Computed values

We ran MS2 on tetragonal TlSe (I4/mcm) and found that its mean atomic volume is 28.3 Å³/atom. Experiment gives it a volume of 28.02 Å³/atom (diffraction).
When rhombohedral CrIn3O6 (R-3) is calculated with r2SCAN+U, the second-order elastic constant C15 is 13.4 GPa.
When Ni2Rh2GeSi (Pmc21) is calculated with HSE06, the calculated energy band gap is 0.00 eV.
We ran r²SCAN on monoclinic Al4Pt3Ni3Co2 (Pm) (10 GPa) and found that its mean atomic volume is 12.2 Å³/atom.
We ran r2SCAN+rVV10 on orthorhombic V2HgO6 (Ccce) and found that its enthalpy of formation is -1.94 eV/atom.
When Y2SiO5(10-1) covered by Fe3Si(111) is calculated with r2SCAN+rVV10 (remark: this method failed a lab check: work of separation), the work of interfacial separation is 1.49 J m⁻².
When tetragonal Ni4Mn (I4/m) is calculated with r2SCAN+DMFT at 600 K with a fixed double counting, the resistivity change with the assumed scattering rate scaled by 0.1 is 25 %, the thermoelectric power factor S²σ of the paramagnetic phase at 600 K from DMFT is 0.4 μW/(cm K²) and the electronic thermal conductivity κe in the paramagnetic state at 600 K from DMFT is 24.7 W m⁻¹ K⁻¹.
When tetragonal Rb2TeBr6 is calculated with HSE06, the calculated min. direct gap is 2.86 eV, the calculated E_gap with SO coupling is 2.44 eV and the calculated minimum direct band gap with spin-orbit coupling is 2.74 eV. As measured, Rb2TeBr6 (Fm-3m) has an optical gap of 2.07 eV (powder, UV-visible absorption edge).
We ran r²SCAN on monoclinic NaTeO2Cl (P2_1/m) and found that its electron effective mass is 0.69 m0.
When BaPtI4 (I4/mcm) (start: HSE06) is calculated with derived from G₀W₀@HSE06, the ΔEg (G₀W₀ − HSE06) is 0.90 eV.
We ran r²SCAN on tetragonal VBa2O4 (I4/mmm) and found that its mean V spin moment together with the spin it induces in its surroundings is 0.90 Bohr magnetons.
We ran r2SCAN+U on monoclinic MnNa4TeO6 (C2) and found that its energy above hull (E_hull) is 9 meV/atom, its crystal density is 4.33 g/cm3 and its formation enthalpy with spin-orbit coupling is -1.832 eV/atom.
When Ni2Pd6Ag (I4/mmm) (u: 7.0, double counting: fixed, bands: r2scan, kelvin: 600) is calculated with r2SCAN+DMFT at 600 K with U = 7 eV and a fixed double counting, the magnetic-ion character at the poorer band edge in DMFT, set to 0 if gapless or if a wide band determines the gap is 0.00 %.
We ran r2SCAN+rVV10 on Cs2Ag2HfS4 (C222) and found that its energy above hull (E_hull) is 0.0 meV/atom, its cohesive energy (E_coh) is 4.22 eV/atom, its crystal density is 5.11 g/cm3 and its formation enthalpy with spin-orbit coupling is -1.233 eV/atom.
When trigonal Np2KI6 (P-31m) is calculated with r2SCAN+rVV10, the magnetic polarization J is 0.26 T and the Fermi-level spin polarization is 100 %.
When SrHf4(AsO4)6 (R-3) is calculated with r²SCAN, the Bader partial charge averaged over Sr sites is 1.73 e, the Bader partial charge averaged over Hf sites is 2.83 e, the Bader partial charge averaged over As sites is 2.93 e and the Bader partial charge averaged over O sites is -1.28 e.
When tetragonal TiSi2C3 (I-4m2) (+1.5% axial strain along [001] at fixed cross-section) is calculated with HSE06, the calculated direct gap Eg,dir is 1.712 eV.
When La4GeSe3 (I4/mmm) is calculated with r2SCAN+rVV10, the ε1 at 633 nm is 3.0 and the imaginary part of the relative permittivity at 633 nm is 6.4.
We ran r²SCAN on TaNb2O3 (P4/mmm) and found that its G-modulus is 165 GPa and its elastic modulus is 410 GPa.
When S vacancy in NbS3-I (P-1) (site 2i at 0.38 0.38 0.19, in the growth that favours it most) is calculated with r2SCAN+rVV10 with HSE06 band edges, the formation energy at the VBM for charge state +1 is 0.33 eV and the formation energy at the VBM for charge state 0 is 0.70 eV.
We ran r2SCAN+rVV10 on tetragonal Ag2SrSb2 (I4/mmm) and found that its unscreened intraband plasma energy is 3.56 eV, its minimum unscreened ħω_p over polarizations is 3.41 eV, its lowest plasmon energy is 10.82 eV, its percentage of solar radiation absorbed by an opaque slab is 55 %, its luminous transmittance T_lum for a 10 nm thin film is 41 % and its bandwidth of hyperbolic dispersion is 0.00 eV.
We ran r²SCAN on orthorhombic ZrSc2 (Cmcm) and found that its interband imaginary permittivity ε″ at 0.5 eV is 53, its interband imaginary permittivity ε″ at 0.75 eV is 23, its interband imaginary permittivity ε″ at 1 eV is 25, its interband imaginary permittivity ε″ at 1.25 eV is 25, its interband imaginary permittivity ε″ at 1.5 eV is 26 and its interband imaginary permittivity ε″ at 2 eV is 23.
We ran r²SCAN on orthorhombic Zn4YSi2 (Cmmm) and found that its mean atomic volume is 16.4 Å³/atom.
When monoclinic RuP3O9 (C2/c) is calculated with r²SCAN, the second-order elastic constant C11 is 118 GPa, the second-order elastic constant C12 is 56.6 GPa, the second-order elastic constant C13 is 37.5 GPa, the second-order elastic constant C22 is 161 GPa, the second-order elastic constant C23 is 57.6 GPa and the second-order elastic constant C33 is 99.7 GPa.
When N replacing O (N_{O}) in hexagonal BaZnCO3F2 (P6_3/m) is calculated with DD-RSH-CAM, the E(−1/0) - E_VBM is 4.77 eV and the E_CBM - E(−1/0) is 5.11 eV.
We ran r2SCAN shifted to the HSE06 gap + spin-orbit coupling on monoclinic Cs2Hg3I8·H2O (Cm) and found that its long-wavelength index of refraction is 2.13, its optical permittivity ε_opt is 4.52, its index of refraction n for 589 nm light is 2.32, its Δn(λ → ∞) is 0.131, its double refraction for 589 nm light is 0.168 and its direct absorption onset at α = 1 μm⁻¹ is 2.38 eV.
We ran PBEsol+D3(BJ) on AgAlSe2 (I4/mcm) (remark: doubtful: it includes the strain energy of another functional's geometry) and found that its enthalpy of formation is -0.38 eV/atom.
We ran r²SCAN on orthorhombic IrNi3 (Cmmm) and found that its second-order elastic constant C11 is 404 GPa, its second-order elastic constant C12 is 184 GPa, its second-order elastic constant C13 is 131 GPa, its second-order elastic constant C22 is 329 GPa, its second-order elastic constant C23 is 203 GPa and its second-order elastic constant C33 is 452 GPa.
When SrMg4S5 (C2/m) is calculated with MACE-MPA-0 (machine-learned potential), the mean atomic volume is 19.8 Å³/atom.
We ran r2SCAN+U on triclinic MnMgSiO5 (P-1) (at 300 kelvin) and found that its lattice thermal conductivity is 3.3 W m⁻¹ K⁻¹, its lattice thermal conductivity κ_pure of isotopically pure material is 3.3 W m⁻¹ K⁻¹, its polycrystalline lattice thermal conductivity (100 nm grain size) is 3.1 W m⁻¹ K⁻¹, its lattice thermal diffusivity αL is 1.2 mm²/s, its volumetric heat capacity at constant volume is 2.80 MJ/(m³ K) and its heat-capacity-weighted anharmonic linewidth (% of frequency) is 5.8.
When orthorhombic ZnSiAsP (I2_12_12_1) is calculated with r²SCAN, the u_rms(Zn) along a at 298 K is 0.097 Å, the rms displacement of Zn along the b axis at 298 K is 0.095 Å, the rms thermal displacement of Zn atoms parallel to c at 298 K is 0.098 Å, the u_rms(Si) along a at 298 K is 0.080 Å, the rms displacement of Si along the b axis at 298 K is 0.080 Å and the rms thermal displacement of Si atoms parallel to c at 298 K is 0.077 Å.
When CuPt-type AgPt is calculated with vdW-DF3-opt1, the enthalpy of formation is -0.05 eV/atom.